tantalum vanadium nitride Ta₂VN₃ [Amm2]
functional: LAK
density of states within about 0.2 eV of the Fermi level: 0.056 states/eV per atom

MnSe₂ (manganese diselenide) [R-3m], lattice fixed to that of MnS₂
functional: r2SCAN+rVV10
density of states within about 0.2 eV of the Fermi level: 0.398 states/eV per atom
spin polarisation near the Fermi level: 25.51 %
largest spin moment on one atom: 3.092 μB
measured: unstrained MnSe2 (cubic, Pa-3): ordered moment = 5 μB (for Mn, 4.2 K)

Sc₄SbTe₄ [C2/m], -2% [001] uniaxial strain
functional: N12
density of states within about 0.2 eV of the Fermi level: 0.321 states/eV per atom
energy relative to the unstrained cell: 2.088 meV/atom
uniaxial stress, positive in tension: -1.225 GPa

barium calcium copper germanide BaCaCuGe [R3m]
functional: DFT (PBEsol)
density of states within about 0.2 eV of the Fermi level: 0.869 states/eV per atom
mean Fermi velocity: 2.653 10⁵ m/s
shear modulus (Hill average): 9.72 GPa
Young's modulus (Hill average): 25.27 GPa
elastic constant C11: 58.06 GPa
elastic constant C12: 9.03 GPa

La₄PSbAs₂ [Cmmm], (001) in-plane biaxial strain of -2.25%
functional: DFT (PBEsol)
density of states within about 0.2 eV of the Fermi level: 0.135 states/eV per atom
energy relative to the unstrained cell: 12.69 meV/atom
mean in-plane stress, positive in tension: -3.156 GPa

α-titanium, -2% [0001] uniaxial strain
functional: DFT (r2SCAN)
density of states within about 0.2 eV of the Fermi level: 0.921 states/eV per atom
mean Fermi velocity: 3.174 10⁵ m/s
Drude plasma energy (mean over directions): 4.055 eV
Drude plasma energy (in the basal plane): 4.065 eV
Drude plasma energy (along c): 4.034 eV
resistivity times mean free path, ρλ (mean over directions): 11.54 10⁻¹⁶ Ω m²
measured: unstrained Ti (P63/mmc): plasma energy = 2.52 eV (Drude fit by eye to infrared optical constants)

V-Mo-W compound VMo₂W₃ [P4/mmm], lattice fixed to that of VNb₂W₃
functional: DFT (PBEsol)
density of states within about 0.2 eV of the Fermi level: 0.492 states/eV per atom

TaWN [P4/nmm]
functional: TPSS
density of states within about 0.2 eV of the Fermi level: 0.244 states/eV per atom